r²SCAN gives Al5CuPt4 (P4/mmm) a calculated band gap Eg of 0.00 eV.

BEEF-vdW gives Hf2Ir5Mn (Amm2) a calculated band gap Eg of 0.00 eV.

GW (G0W0@r²SCAN) gives As2Ca3Pd (Pnma) (start: r²SCAN) a calculated band gap Eg of 0.71 eV.

HSE predicts that I8Mg3V (R-3m) has a calculated band gap Eg of 3.81 eV.

HSE predicts that B1 GaN (uniaxial [001] strain of -2%) has a calculated band gap Eg of 1.73 eV. Experiment gives unstrained GaN (hexagonal) a band gap of 3.4 eV (298 K, direct, approximate).

r²SCAN+rVV10 predicts that the (010) surface plane of BaBrHO (Pnma) (thickness t = 10.8 Å) has a calculated band gap Eg of 4.51 eV.

HISS gives Au2ClCs2HRb2 (P2/m) a calculated band gap Eg of 2.86 eV.

GGA-PBEsol predicts that C8H5NiS5 (P21) (at 1.5 GPa) has a calculated band gap Eg of 0.00 eV.

HSE gives β-Ag2Te (P21/c) a calculated band gap Eg of 0.00 eV. In the lab, it shows a band gap of 0.05 eV.

HISS gives PSc2Sn (Cmcm) a calculated band gap Eg of 0.00 eV.

HSE gives ZnSnTeO6 (P-31c) a calculated band gap Eg of 3.33 eV.

r²SCAN gives Rh2Sr (P63/mmc) a calculated band gap Eg of 0.00 eV. When Rh2Sr (C15, Fd-3m) is measured, the band gap is 0 eV (a metal, no gap).

HSE06+D3 gives LiZnP (F-43m) a calculated band gap Eg of 1.80 eV. As measured, it has a band gap of 2.04 eV (direct).

HSE gives the (11-20) surface plane of CdSe3TeZn3 (P3m1) (thickness t = 8.2 Å) a calculated band gap Eg of 2.51 eV.

GW (G0W0@HSE06) gives Cd2MgSe4Zn (Cm) a calculated band gap Eg of 2.48 eV.

HSE predicts that NaRhSe2 (P-3m1) has a calculated band gap Eg of 1.62 eV.